{"formula": "UNi2P2", "sg": "I4/mmm, #139", "xc": "DFT-r2SCAN", "shear modulus [GPa]": 57.7, "Young's modulus [GPa]": 151}
{"formula": "La4O4Se3", "sg": "Amm2, #38", "xc": "DFT-PBE", "volume [Å³/atom]": 21.4, "expt.": "volume 21.02 Å³/atom (298 K, diffraction)"}
{"formula": "Li4Ti3O8", "sg": "C2, #5", "xc": "r2SCAN+U", "theoretical band gap [eV]": 3.50}
{"formula": "BaPtH3", "sg": "I4/mcm", "xc": "DFT-PBEsol", "volume [Å³/atom]": 12.8}